DFT results

PBEsol+DMFT gives intermetallic Re$_{3}$PtFe$_{4}$ [Fmm2] a Sommerfeld coefficient γ of 20.792 mJ/(mol K²).

r2SCAN+rVV10 gives NiSTe [P3m1] an energy above the hull (EAH) of 80 meV atom⁻¹, an atomization energy per atom of 3.77 eV/atom, a DOS(E$_{F}$) of 0.39 per eV per atom, a band-structure Sommerfeld coefficient γ$_{band}$ of 2.76 mJ/(mol K²), a calculated density of 6.52 g/cc and a formation energy per atom including spin-orbit coupling of -0.275 eV/atom.

r²SCAN gives t-hafnium dioxide (HfO2) (at 5 GPa) a lowest optical-branch frequency at the BZ center (negative for an imaginary mode) of 102.4 cm⁻¹, a linear CTE α$_{avg}$ (300 K) of 8.387 ×10⁻⁶ K⁻¹, a linear thermal expansivity normal to the c-axis at room temperature of 7.247 ×10⁻⁶ K⁻¹, a c-axis coefficient of thermal expansion (CTE) at room temperature of 10.67 ×10⁻⁶ K⁻¹, a Grüneisen γ(300 K) of 1.982 and a heat capacity at room temperature under constant pressure of 56.46 J/(mol K). Experimentally, HfO2 (P21/c) at ambient pressure has a heat capacity of 60.3 J/(mol K) (298.15 K, evaluated compilation). Experimentally, HfO2 (monoclinic, P21/c) at ambient pressure has a linear thermal expansion coefficient of 5.85 10⁻⁶/K (298 to 1273 K) and a linear thermal expansion coefficient of 6.5 10⁻⁶/K (273 to 673 K). Experimentally, HfO2 (phase not stated) at ambient pressure has a linear thermal expansion coefficient of 6.5 10⁻⁶/K.

r²SCAN predicts that MgNiGa6 [R-3m] has an energy above the hull (EAH) of 128 meV atom⁻¹, an atomization energy per atom of 3.00 eV/atom, a DOS(E$_{F}$) of 0.30 per eV per atom, a band-structure Sommerfeld coefficient γ$_{band}$ of 5.68 mJ/(mol K²) and a calculated density of 5.87 g/cc.

PET-OMAD-S (machine-learned potential) gives intermetallic Mg$_{3}$RhCd$_{2}$ [P4/mmm] a lowest optical-branch frequency at the BZ center (negative for an imaginary mode) of 70.35 cm⁻¹, a linear CTE α$_{avg}$ (300 K) of 18.35 ×10⁻⁶ K⁻¹, a Grüneisen γ(300 K) of 1.661, a heat capacity at room temperature under constant pressure of 144.66 J/(mol K) and an entropy at 298.15 K of 214.38 J/(mol K).

r²SCAN predicts that YPt9Al2 [P4/mmm] has an energy above the hull (EAH) of 23 meV atom⁻¹, an atomization energy per atom of 6.02 eV/atom, a DOS(E$_{F}$) of 0.62 per eV per atom, a band-structure Sommerfeld coefficient γ$_{band}$ of 17.5 mJ/(mol K²), a calculated density of 16.89 g/cc and a formation energy per atom including spin-orbit coupling of -0.786 eV/atom.

r²SCAN predicts that Pd6Zn2B [Fm-3m] has an energy above the hull (EAH) of 2 meV atom⁻¹, an atomization energy per atom of 4.16 eV/atom, a DOS(E$_{F}$) of 0.26 per eV per atom, a band-structure Sommerfeld coefficient γ$_{band}$ of 5.58 mJ/(mol K²) and a calculated density of 10.25 g/cc.

PBEsol, harmonic gives CsCuZrSe3 [Cmcm] a ratio of upper to lower edge frequency of the lowest phonon band gap (PBEsol, 1 if no gap) of 1, a harmonic ZPVE at the GGA-PBEsol level of 23.5 meV atom⁻¹ and a vibrational contribution to the entropy at T = 298 K from DFT-PBEsol of 247.2 J/(mol K).

PBEsol+DMFT gives FeV2Si2 [P4/mbm] a Sommerfeld coefficient γ of 56.20 mJ/(mol K²).

r²SCAN gives barium cobalt silicide (BaCo$_{2}$Si$_{2}$) [I4/mmm] an energy above the hull (EAH) of 24 meV atom⁻¹, an atomization energy per atom of 4.57 eV/atom, a DOS(E$_{F}$) of 0.29 per eV per atom, a band-structure Sommerfeld coefficient γ$_{band}$ of 3.45 mJ/(mol K²) and a calculated density of 5.54 g/cc.

r²SCAN gives Sc2Rh3Sn2 [R3m] an energy above the hull (EAH) of 0.0 meV atom⁻¹, an atomization energy per atom of 5.38 eV/atom, a DOS(E$_{F}$) of 0.34 per eV per atom, a band-structure Sommerfeld coefficient γ$_{band}$ of 5.53 mJ/(mol K²), a calculated density of 8.29 g/cc and a formation energy per atom including spin-orbit coupling of -0.958 eV/atom.

r²SCAN predicts that PRuS [P2$_{1}$/c] has a phonon contribution to the entropy (T = 50 K) of 1.2 J/(mol K), a phonon contribution to the entropy (T = 100 K) of 9.3 J/(mol K), a phonon contribution to the entropy (T = 200 K) of 34.2 J/(mol K), a phonon contribution to the entropy (T = 298 K) of 56.7 J/(mol K), a phonon contribution to the entropy (T = 600 K) of 103.8 J/(mol K) and a phonon contribution to the entropy (T = 1000 K) of 140.7 J/(mol K).

PBEsol+DMFT gives a (001)-oriented film of intermetallic Rh$_{3}$Ni$_{4}$ (about 12 Å thick ({100} on the underlying cubic axes), with Ir for the outermost Rh) a Sommerfeld coefficient γ of 47.250 mJ/(mol K²).

PBEsol+DMFT gives iron nickel boride (FeNi$_{7}$B$_{4}$) [Cmm2] a Sommerfeld coefficient γ of 40.86 mJ/(mol K²).

PBEsol+DMFT predicts that CaCo$_{2}$GeP [I4mm] has a Sommerfeld coefficient γ of 12.050 mJ/(mol K²).

r²SCAN gives intermetallic MgZn$_{2}$Ga [Cmcm] an energy above the hull (EAH) of 31 meV atom⁻¹, an atomization energy per atom of 1.97 eV/atom, a DOS(E$_{F}$) of 0.18 per eV per atom, a band-structure Sommerfeld coefficient γ$_{band}$ of 1.68 mJ/(mol K²) and a calculated density of 5.57 g/cc.

a learned potential, harmonic, at constant volume, without any electrons' part, on a structure that the potential relaxed and DFT didn't gives mercuric selenide (HgSe) [F$\bar{4}$3m] a harmonic phonon heat capacity at 298 K calculated with a machine-learned potential of 48.4 J/(mol K). In experiments on HgSe (F-43m), the heat capacity is 49.79 J/(mol K) (zinc blende, 300 K).

r²SCAN gives Sr2Ag2Au4Al [I4/mmm] an energy above the hull (EAH) of 94 meV atom⁻¹, an atomization energy per atom of 3.46 eV/atom, a DOS(E$_{F}$) of 0.31 per eV per atom, a band-structure Sommerfeld coefficient γ$_{band}$ of 6.66 mJ/(mol K²), a calculated density of 9.93 g/cc and a formation energy per atom including spin-orbit coupling of -0.496 eV/atom.

r²SCAN predicts that intermetallic YCo$_{9}$Al$_{2}$ [P4/mbm] has an energy above the hull (EAH) of 49 meV atom⁻¹, an atomization energy per atom of 4.67 eV/atom, a DOS(E$_{F}$) of 0.96 per eV per atom, a band-structure Sommerfeld coefficient γ$_{band}$ of 27.0 mJ/(mol K²) and a calculated density of 7.35 g/cc.

r²SCAN gives intermetallic Ni$_{2}$Pt$_{2}$Cu$_{3}$ [C2/m] an energy above the hull (EAH) of 46 meV atom⁻¹, an atomization energy per atom of 4.71 eV/atom, a DOS(E$_{F}$) of 0.66 per eV per atom, a band-structure Sommerfeld coefficient γ$_{band}$ of 10.85 mJ/(mol K²), a calculated density of 13.32 g/cc and a formation energy per atom including spin-orbit coupling of -0.084 eV/atom.

r²SCAN predicts that intermetallic Y$_{2}$ZnGa [P4/mmm] has an energy above the hull (EAH) of 42 meV atom⁻¹, an atomization energy per atom of 3.67 eV/atom, a DOS(E$_{F}$) of 0.60 per eV per atom, a band-structure Sommerfeld coefficient γ$_{band}$ of 5.64 mJ/(mol K²) and a calculated density of 5.73 g/cc.

r²SCAN gives Mg4Ru5P2 [Pbam] an energy above the hull (EAH) of 31 meV atom⁻¹, an atomization energy per atom of 4.49 eV/atom, a DOS(E$_{F}$) of 0.49 per eV per atom, a band-structure Sommerfeld coefficient γ$_{band}$ of 12.6 mJ/(mol K²) and a calculated density of 6.74 g/cc.

r²SCAN predicts that intermetallic BaCa$_{3}$Ni [Pm$\bar{3}$m] has an energy above the hull (EAH) of 40 meV atom⁻¹, an atomization energy per atom of 2.60 eV/atom, a DOS(E$_{F}$) of 0.59 per eV per atom, a band-structure Sommerfeld coefficient γ$_{band}$ of 6.90 mJ/(mol K²) and a calculated density of 2.81 g/cc.

PBEsol+DMFT predicts that LuFeSi [Pnma] has a Sommerfeld coefficient γ of 12.672 mJ/(mol K²).